DFT results

Experiment gives AlLuO3 (perovskite, Pnma) a density of 8.3 g/cm³ (single crystal, Ce-activated). At the HSE06 level, AlLuO3 (space group P6_3/mmc) shows a computed least direct gap of 5.66 eV and a density of 7.32 g/cm³.
According to PET-MAD-S 1.6 (machine-learned potential), NbPtSi2 (space group Pmmm) has an energy of formation of -0.51 eV/atom.
According to r2SCAN+rVV10, BaCoH7Mg2 (space group P3m1) has a density of 3.44 g/cm³, a cohesive energy of 2.81 eV/atom and a states at Fermi level of 0.129 per eV per atom.
According to r²SCAN, O6SbScSr2 (space group Fm-3m) has an energy of formation of -2.95 eV/atom.
According to PBEsol, AlB2N2P (space group I-4m2) has an elastic constant C13 of 136.6 GPa, an elastic constant C33 of 398.0 GPa, an elastic constant C44 of 198.7 GPa, a Poisson's ratio (Hill average) of 0.195, a Vickers hardness (empirical estimate) of 25.04 GPa and a longitudinal speed of sound in a polycrystal of 11.70 km/s.
At the r2SCAN+rVV10, averaged at 300 K level, AcCrO3 (space group Pm-3m) shows a mean hole mass of 3.50 mₑ.
At the r2SCAN+rVV10 level, CuNaS3Sn (space group Cmcm) shows a shear modulus of 16 GPa and a Young's modulus of 44 GPa.
In experiments on AgScSe2 (orthorhombic, AgErSe2 type, P212121), the density is 5.33 g/cm³ (X-ray density). At the r2SCAN+rVV10 level, AgScSe2 (space group P-3m1) shows a density of 6.02 g/cm³, an energy above competing phases of -4 meV/atom and a cohesive energy of 4.48 eV/atom.
According to r2SCAN+rVV10, K2Pt3Te4 (space group Fmmm) has a density-of-states mass of the electrons of 1.13 mₑ, an electron mass in the lightest direction of 0.33 mₑ, an electron mass in the heaviest direction of 2.28 mₑ, an electrons' distance to the next band at their edge of 0.86 eV, a density-of-states mass of the holes of 0.56 mₑ and a hole mass in the lightest direction of 0.28 mₑ.
At the r²SCAN level, MnNiO2 (space group Fd-3m) shows a density of 6.18 g/cm³, an energy above competing phases of 75 meV/atom and a cohesive energy of 4.93 eV/atom.
According to HSE06, HgRb2Se2 (space group Pbam) has a computed least direct gap of 2.71 eV.
According to r²SCAN, Cr4CuFeSe8 (space group F-43m) has a largest atomic moment of 3.52 μB, a magnetisation of 0.29 T and a lead of parallel spins over the best other order of -79 meV per magnetic atom.
At the r2SCAN+rVV10 level, F6Pb2Ra (space group Immm) shows a lowest optical vibration of 42 cm⁻¹ and a top vibration frequency of 331 cm⁻¹.
In the lab, Ca2CdP2 (Cmc21) shows an optical gap of 1.98 eV (at an unstated temperature, by optical measurements). According to HSE06, Ca2CdP2 (space group Cmc2_1) has a computed band gap of 2.01 eV.
Measurements on VB2 (P6/mmm) find a Debye temperature of 693 K (calorimetric, low-temperature heat capacity). According to PBEsol, AlB2-type VB2 (space group P6/mmm) has an elastic Debye temperature of 1161 K.
At the PBEsol level, N2VW (space group P-6m2) shows a density of states within about 0.2 eV of the Fermi level of 0.470 states/eV per atom, a mean Fermi velocity of 4.431 10⁵ m/s, a shear modulus (Hill average) of 243.7 GPa, a Young's modulus (Hill average) of 601.3 GPa, an elastic constant C11 of 704.4 GPa and an elastic constant C12 of 185.7 GPa.